{"formula": "K5(AsO4)F2", "sg": "Amm2", "xc": "r2SCAN + SOC", "valence spin splitting [meV]": 0.00, "conduction spin splitting [meV]": 0.00}
{"formula": "Sc2TcNi", "sg": "P4/mmm", "case": "(211) surface", "xc": "r2SCAN", "surface energy [J/m2]": 1.73}
{"formula": "GdAgOSe", "sg": "P4/nmm", "case": "+3% biaxial strain in the (001) plane", "xc": "PBEsol+SOC", "magnetic moment [μB/atom]": 1.74}
{"formula": "paralaurionite (lead hydroxychloride)", "xc": "r2SCAN+rVV10 shifted to the HSE06 gap", "refractive index at long wavelengths": 2.09, "electronic permittivity": 4.36, "refractive index at 589 nm": 2.16, "birefringence at long wavelengths": 0.145, "birefringence at 589 nm": 0.173, "Abbe number": 21}
{"formula": "1T-platinum disulfide", "sg": "P-3m1", "xc": "r2SCAN+rVV10", "density [g/cm³]": 7.68, "energy above competing phases [meV/atom]": -98, "cohesive energy [eV/atom]": 4.54, "expt.": "density = 7.66 g/cm³ (hexagonal, powder), cohesive energy = 4.25 eV per atom (heats of formation)"}
{"formula": "CaLaMnNbO6", "sg": "Pc", "xc": "r2SCAN+U", "magnetic moment [μB/atom]": 0.00}
{"formula": "Cu2BeSnS4", "sg": "I-42m", "xc": "r2SCAN", "bulk over shear modulus": 2.21, "longitudinal sound speed [km/s]": 5.52, "transverse sound speed [km/s]": 2.93, "mean sound speed [km/s]": 3.28, "Debye temperature [K]": 370, "minimum lattice thermal conductivity [W/(m K)]": 0.91}
{"formula": "MgPt4CuGa2", "sg": "R-3m", "xc": "r2SCAN", "mean Bader charge (Mg) [e]": 1.64, "mean Bader charge (Pt) [e]": -0.93, "mean Bader charge (Cu) [e]": 0.38, "mean Bader charge (Ga) [e]": 0.84}
{"formula": "Ba3SrZn2W2O12", "sg": "R3m", "case": "V on Zn's site, site 3a at 0 0 0.12", "xc": "r2SCAN with HSE06 band edges", "remark": "further charges may be stable", "emission width at 300 K (hole capture at charge +2) [eV]": 0.73}
{"formula": "Ti3NbV8", "sg": "R3m", "xc": "r2SCAN", "field gradient Vzz (Nb) [×10²¹ V/m²]": -2.19, "field gradient's asymmetry (Nb)": 0.00, "quadrupole coupling size (Nb) [MHz]": 17.0, "highest NQR line (Nb) [MHz]": 2.83}
{"formula": "Ni5Pt", "sg": "Cmmm", "xc": "r2SCAN", "states at the Fermi level [per eV per atom]": 1.22}
{"formula": "substitutional Mg on Ge or Si sites at the Ge/Si(110) interface", "case": "1.59×10¹⁴ per cm²", "xc": "r2SCAN", "segregation energy (from the interior of Si) [eV]": -0.99, "segregation energy (from the interior of Ge) [eV]": 0.08, "partition energy (inside Ge less inside Si) [eV]": -1.07}
{"formula": "Ca2PaN3", "sg": "Immm", "xc": "r2SCAN", "hole mass (along b) [m_e]": 0.26, "hole mass (along a) [m_e]": 12}
{"formula": "Rb2LiVF6", "sg": "Fm-3m", "xc": "HSE06", "sizes of the largest moments within atomic spheres (V) [μB]": 1.55}
{"formula": "Cs2AgRuCl6", "sg": "Fm-3m", "xc": "r2SCAN+rVV10", "largest spin moment within a sphere [μB]": 0.75}
{"formula": "BaSrBiF2", "sg": "I4mm", "xc": "r2SCAN+rVV10", "electrons per atom (filled shells, Ba 5p)": 6.0, "band centre from the Fermi level (filled shells, Ba 5p) [eV]": -13.66, "electrons per atom (filled shells, Bi 6s)": 1.9, "band centre from the Fermi level (filled shells, Bi 6s) [eV]": -10.18, "electrons per atom (filled shells, Bi 6p)": 4.3, "band centre from the Fermi level (filled shells, Bi 6p) [eV]": -1.51}
{"formula": "Li2BaY2ZrTe5", "sg": "P3m1", "xc": "r2SCAN", "formation energy [eV/atom]": -1.36}
{"formula": "MnAu2", "sg": "I4/mmm", "xc": "r2SCAN + SOC", "orbital moments (spins along c, Mn) [μB]": 0.000, "orbital moments (spins along c, Au) [μB]": 0.016, "orbital moments (spins along a, Au) [μB]": 0.024}
{"formula": "sillenite-type bismuth silicon oxide", "case": "on the r2SCAN structure", "xc": "G0W0 from r2SCAN", "calculated band gap [eV]": 3.85, "expt.": "band gap = 3.25 eV (single crystal, spectroscopic ellipsometry)"}
{"formula": "Cu3InSb2", "sg": "I4/mmm", "xc": "HSE06", "density of states within about 0.2 eV of the Fermi level [states/eV per atom]": 0.337}
{"formula": "cubic nickel diarsenide", "xc": "PBEsol+DMFT at 600 K with a fixed double counting, paramagnetic", "paramagnet's gap by DMFT [eV]": 0.0, "mass enhancement by DMFT": 1.07, "electronic heat capacity coefficient γ by DMFT, per formula unit [mJ/(mol K²)]": 2.0, "largest instantaneous local moment along one axis by DMFT [μB]": 1.04, "paramagnet's largest lasting local moment along one axis by DMFT [μB]": 0.02, "expt.": "NiAs2 (β, rammelsbergite, marcasite type, Pnnm): band gap = 0.05 eV (ceramic, approximate thermal gap from 400-500 K data, sintered sample, resistivity versus temperature)"}
{"formula": "ScMgZrZn", "sg": "P4mm", "xc": "r2SCAN", "magnetic moment [μB/atom]": 0.12}
{"formula": "Y2Ni2Se", "sg": "R-3m", "xc": "r2SCAN", "electrons per atom (filled shells, Y 4d)": 2.1, "band centre from the Fermi level (filled shells, Y 4d) [eV]": -2.99, "electrons per atom (filled shells, Ni 3d)": 8.8, "band centre from the Fermi level (filled shells, Ni 3d) [eV]": -2.31, "electrons per atom (filled shells, Se 4p)": 4.7, "band centre from the Fermi level (filled shells, Se 4p) [eV]": -4.29}
{"formula": "LaAl2Ge2", "sg": "P-3m1", "xc": "r2SCAN", "permittivity at 633 nm (ε1)": 12, "permittivity at 633 nm (ε2)": 14}